DFT results

Task: estimate the DFT-LDA result for RuIr (P4/nmm).
Answer: average volume per atom 13.5 Å^3/atom

Q: What does r2SCAN+U give for Ba₅Ho₈Mn₄O₂₁ (I4/m)?
A: The maximum phonon frequency is 619 cm-1, the highest LO phonon frequency at Γ is 611 cm-1, the phonon band center is 270 cm-1, the Debye temperature from the mean phonon frequency is 518 K, the width of the widest forbidden frequency range between phonon bands is 0 cm-1 and the vibrational energy at 0 K is 50.2 meV atom⁻¹.

In experiments on BaPdF4 (I4/mcm), the density is 5.17 g/cm³ (KBrF4 type, pycnometry).
Q: What does r2SCAN meta-GGA give for BaPdF₄ (I4/mcm)?
A: The distance to the convex hull is 0.0 meV atom⁻¹, the E_coh is 4.43 eV/atom and the mass per unit volume is 5.11 g/cc.

Q: What does HSE06 hybrid DFT give for CsFe₂Cl₆ (C2)?
A: The theoretical lowest direct bandgap is 1.82 eV.

Task: estimate the r2SCAN meta-GGA result for InSb (Pmna) (+3% uniaxial strain along [001]).
Answer: density of states within about 0.4 eV of the Fermi energy 0.522 states/eV per atom and σ (uniaxial, tension positive) 2.080 GPa

Task: estimate the r2SCAN+rVV10 result for Sr₂Mn₂OF₆ (Fd3̄m).
Answer: mass per unit volume 4.27 g/cc, signed distance to the hull of all other phases (positive above) 163 meV atom⁻¹ and E_coh 5.03 eV/atom

Experiment gives RuO2 (P42/mnm) a formation enthalpy of -305.1 kJ/mol (298 K, Kubaschewski thermochemical tables).
Task: estimate the revPBE result for RuO2 (P42/mnm).
Answer: E_f -0.86 eV/atom

Q: What does r2SCAN meta-GGA give for Ti₅Ta₂Mo₅ (C2/m)?
A: The spectral width of the indefinite-permittivity range is 0.00 eV and the average interband ε₂ between 800 and 2500 nm is 55.

Q: What does PET-OMat-S (machine-learned potential) give for Pb₃STe₂ (Immm)?
A: The lowest optical-branch frequency at the BZ center (negative for an imaginary mode) is -72.44 cm-1.

Task: estimate the r2SCAN with HSE06 band edges result for a Cu-on-Sc antisite (CuSc) in CuScHfSe₄ (Imma) (remark: further charges may be stable).
Answer: charge-state transition level (-/2-) referenced to the VBM 0.54 eV and charge-state transition level (-/2-) under the CBM 0.04 eV

Q: What does r2SCAN meta-GGA give for Mn₄Pt₁₅Zn (P4/mmm)?
A: The average partial charge on manganese by Bader partitioning is 1.13 e, the average partial charge on platinum by Bader partitioning is -0.35 e and the average partial charge on zinc by Bader partitioning is 0.80 e.

Task: estimate the r2SCAN+rVV10 result for β-Mn-type Mo₃Al₂C (100) with a tetragonal TaP (001) overlayer.
Answer: shortest interatomic distance across the interface 2.10 angstrom